First-principles data

Crystal	Symmetry	Case	Method	Result	measured
FeCo2ZnC	C2/m	-	DFT-r2SCAN	formation energy 0.10 eV atom⁻¹	-
Ti3VC2As2	P3m1	-	DFT-r2SCAN	bare Drude plasma energy 3.01 eV; smallest principal value of unscreened ħω_p 2.95 eV; lowest-energy plasmon 20.92 eV; α<sub>s</sub> (opaque sample) 46 %; T<sub>lum</sub> (film thickness 10 nm) 30 %; hyperbolic bandwidth 0.00 eV	-
BAs(110)/Ag<sub>2</sub>SO<sub>4</sub>(011) interface	-	-	r2SCAN+rVV10 with HSE06 band edges	valence band offset of BAs with respect to Ag<sub>2</sub>SO<sub>4</sub> 1.90 eV; conduction band offset of BAs with respect to Ag<sub>2</sub>SO<sub>4</sub> 0.493 eV	-
Sr<sub>2</sub>GeO<sub>4</sub>	Fddd	N incorporated on the O sublattice (NO)	r2SCAN with HSE06 band edges	unpaired-electron count n<sub>unp</sub> at a net charge of +1 2; unpaired-electron count n<sub>unp</sub> at a net charge of 0 1; unpaired-electron count n<sub>unp</sub> at a net charge of -1 0.00	-
PdFeV<sub>6</sub>	Pm-3	-	DFT-r2SCAN	theoretical electronic band gap 0.00 eV	-
CuFr<sub>5</sub>O<sub>2</sub>Te	P4/mmm	-	r2SCAN+rVV10	electron effective mass 0.44 m0	-
ZnGe<sub>0.107</sub>Si<sub>0.893</sub>As<sub>2</sub>	I-42d	random solid solution	DFT-HSE06	conduction band edge near k = (0.07, 0, 1) relative to the VBM 1.84 eV; band gap to the lowest conduction band at (0.5, 0.5, 0) on the Brillouin zone boundary 1.90 eV	-
NH<sub>4</sub>At	P-43m	-	rVV10	volume per atom 14.2 Å³/atom	-
SnCu<sub>2</sub>Sc<sub>2</sub>	P4/mbm	-	DFT-r2SCAN	formation energy -0.47 eV atom⁻¹	-
Sn<sub>3</sub>Ir<sub>2</sub>Co	Amm2	-	DFT-r2SCAN	volumetric mass density 11.65 g/cc; E<sub>compound</sub> − E<sub>competing</sub> phases 89 meV atom⁻¹; cohesive energy per atom 4.94 eV atom⁻¹; electronic DOS g(E<sub>F</sub>) 0.26 per eV per atom	-
Al<sub>2</sub>Sc<sub>6</sub>Ba<sub>7</sub>O<sub>19</sub>	P6<sub>3</sub>/mmc	-	r2SCAN shifted to the HSE06 gap	n(0) 1.94; electronic dielectric constant 3.75; refractive index at a wavelength of 589 nm 1.97; long-wavelength Δn 0.050; birefringence at 589 nm 0.056; Abbe's number 36	-
Ti<sub>2</sub>BaO<sub>5</sub>	C2	-	DFT-HSE06	theoretical electronic band gap 3.68 eV	optical gap = 3.4 eV (roughly, at an unstated temperature, from the optical absorption edge, on a single crystal)